Compound, Space group, System, Functional, Remark, Result, experiment
SrAl2Br8, "P2/c, #13", -, r²SCAN with spin–orbit coupling, -, valence-band spin splitting 0.00 meV; linear spin-splitting coefficient for holes 0.00 eV Å; conduction-band spin splitting 0.00 meV; coefficient α of the linear-in-k spin splitting in the conduction band 0.00 eV Å, -
CaFe2I8, "C2/m, #12", -, HSE, -, maximum absolute site-projected moment within Fe spheres 3.86 μB; maximum absolute site-projected moment within I spheres 0.15 μB, -
MgPt3O6, "Cmmm, #65", T/K = 600, r²SCAN, -, lattice component of thermal conductivity (κl) 13 W/(m K); κ_lat without phonon-isotope scattering 13 W/(m K); lattice thermal conductivity at a grain size of 100 nm 8.1 W/(m K); thermal diffusivity of the lattice 3.8 mm²/s; CV per unit volume 3.37 MJ/(m³ K); heat-capacity-weighted anharmonic linewidth-to-frequency ratio in percent 2.2, -
ZrInGa2, "I-4m2, #119", -, GGA-PBEsol, -, lowest q = 0 optical phonon frequency ν_opt (minus sign if imaginary) 84.17 cm^-1; phonon resistivity ρph perpendicular to c at T = 300 K 11.43 μΩ·cm; phonon contribution to the c-axis resistivity at 300 K 12.72 μΩ·cm; e-ph coupling constant 0.235; electronic mean free path ℓ at 300 K 14.57 nm, -
rutile MgF2, "P42/mnm, #136", "aluminum-for-magnesium substitution (Al_{Mg}), growth conditions giving the lowest defect formation energy", r²SCAN with HSE06 band edges, further charges may be stable, defect formation energy of the +1 charge state for EF at the valence band edge -6.16 eV; defect formation energy of the -1 charge state for EF at the valence band edge 12.31 eV, -
Ag6Au5Bi, "Cmmm, #65", -, r²SCAN, -, total DOS at the Fermi energy calculated with SOC 0.31 per eV per atom, -
Fe2NiGa inverse Heusler alloy, -, -, MS-PBEl, -, V/N 12 A^3/atom, Fe2NiGa (Fm-3m): volume = 12.07 Å³/atom (diffraction)
NaAu2Tl (010), "Cmcm, #63", -, r²SCAN, -, work function 3.5 eV, -
La4SiSe2S, P2/m, -, r²SCAN, -, ħω_ph at 50% of cumulative ρ(77 K) 13 meV, -
Na2NiScO4, "P-1, #2", -, r²SCAN, -, bulk modulus 119 GPa, -
Y2MoO3(SeO3)3, "P-1, #2", "oxygen vacancy (V_{O}), Wyckoff site 2i, x = 0.04, y = 0.19, z = 0.39", r²SCAN with HSE06 band edges, further charges may be stable, "zero-phonon energy for hole capture at a centre of charge 0 2.14 eV; relaxation energy for hole capture in charge state 0 0.86 eV; average vibrational quantum for hole capture by a center of charge 0 65 meV; lower limit of the Huang-Rhys parameter for hole capture at q = 0 13.3; classical barrier ΔEb for non-radiative hole capture in the 0 charge state 0.47 eV; free-to-bound emission peak (radiative hole capture, initial q = 0) 1.27 eV", -
ordered Cs0.875Na0.125Te, "Cm, #8", -, vdW-DF-cx, doubtful: it includes the strain energy of another functional's geometry, energy relative to the composition-weighted average of NaTe and CsTe in their Pbam forms 21.10 meV atom⁻¹, -
Zr3Au5, "P4/mmm, #123", -, r²SCAN, -, mean imaginary part of the interband dielectric function from 800 to 2500 nm 30, -
Au6GaGe, P-1, -, r²SCAN, -, EFG Vzz (Ga) -8.27 ×10²¹ V/m²; η of the EFG at Ga 0.44; Ga NQCC (absolute value) 34.2 MHz; highest NQR transition frequency for Ga 17.6 MHz; EFG Vzz (Ge) -5.91 ×10²¹ V/m²; η of the EFG at Ge 0.09, -
BaAu3Si, "R3m, #160", -, r²SCAN, -, plasma frequency ωp 4.73 eV; Fermi-surface rms average of vF 8.47 ×10⁵ m/s; resistivity–mean free path product (ρλ) 19.1 ×10⁻¹⁶ Ω m²; plasma frequency along the direction where it is lowest 4.63 eV; highest plasma frequency ωp in any direction 4.92 eV; ρλ product along the best axis 17.7 ×10⁻¹⁶ Ω m², -
CuMgInTe3, "Cm, #8", "lithium-for-magnesium substitution (Li_{Mg}), growth conditions giving the lowest defect formation energy", r²SCAN+rVV10 with HSE06 band edges, -, defect formation energy of the +1 charge state for EF at the valence band edge 1.36 eV; defect formation energy of the 0 charge state for EF at the valence band edge 0.41 eV; defect formation energy of the -1 charge state for EF at the valence band edge 0.63 eV, -
La6MnGe2S14, P3, -, r²SCAN, -, total magnetic moment per atom 0.0 μ_B/atom, -
CoNiSi4, "R-3m, #166", spin-orbit: if heavy, isotropic Eliashberg theory in r²SCAN, -, Tc (isotropic Migdal–Eliashberg) 0.0 K, -
CaBi2S2F4, "I4/mmm, #139", -, r²SCAN, -, Bi NQCC (absolute value) 63.2 MHz; highest NQR transition frequency for Bi 10.5 MHz; EFG Vzz (S) -2.42 ×10²¹ V/m²; η of the EFG at S 0.00; S NQCC (absolute value) 4.07 MHz; highest NQR transition frequency for S 2.03 MHz, -
Cu2AsTe4, "P-42m, #111", -, r²SCAN+rVV10, "metallic, and in good metals electrons carry most of the heat", ratio of bulk modulus to shear modulus 3.01; speed of longitudinal sound waves 3.19 km/s; shear sound velocity 1.53 km/s; average acoustic velocity 1.72 km/s; Debye temperature TD 169 K; glass limit of κ_lat 0.38 W/(m K), -
AuNi2In2, "I4mm, #107", -, LDA, -, computed bandgap 0.0 eV, -
double perovskite Sr2AlTaO6, -, -, GGA-PBEsol, -, lowest q = 0 optical phonon frequency ν_opt (minus sign if imaginary) -44.98 cm^-1, -
Sc4Au3Sn, "R-3m, #166", "zinc-for-tin substitution (Zn_{Sn}), substitution level 1/4", r²SCAN+SOC, -, substitutional energy 0.2 eV, -
Ag3AuHg2O8, "P-1, #2", -, MACE-MPA-0 (machine-learned potential), -, polycrystalline shear modulus in the Voigt-Reuss-Hill approximation 27.77 GPa; Hill Young's modulus EH 74.76 GPa; isotropic Poisson ratio (VRH) 0.346; vL (polycrystal) 3.602 km/s; polycrystalline shear wave velocity 1.748 km/s; θD from the mean sound velocity 244.4 K, -
Ca2Ga(CN2)2N, "Pmmn, #59", -, r²SCAN, -, V/N 13 A^3/atom, -
Ca2Pt3Ga4Ge, "P-4m2, #115", -, r²SCAN, -, imaginary part of the interband dielectric function at 3 eV 7.5; imaginary part of the interband dielectric function at 5 eV 6.5, -
HfSiC2, "P3m1, #156", under uniaxial strain of +1% in the [0001] direction, OFR2, -, V/N 13 A^3/atom, -
Rb2CuZnF6, "P4/mmm, #123", -, HSE, -, maximum absolute site-projected moment within Cu spheres 0.86 μB, -
Tl2TeI4Cl2, "C2/m, #12", -, r²SCAN+rVV10, -, formation energy relative to the convex hull 15 meV atom⁻¹; cohesive energy 2.35 eV per atom; calculated density 5.76 g cm⁻³; ΔHf (incl. SOC) -0.563 eV per atom, -
Sr2Cu2O5, Pbam, -, r²SCAN, -, wavelength at the reflectance minimum 660 nm; reflectivity at the dip wavelength 40 %, -
Ag2MgSnS4, "P-42m, #111", hole self-trapping, r²SCAN, no self-trapped carrier was found, polaron stabilization energy 0.00 eV, -
Nd3Y2Ge3 (10-12), "P63/mcm, #193", -, r²SCAN, -, work function 3.3 eV, -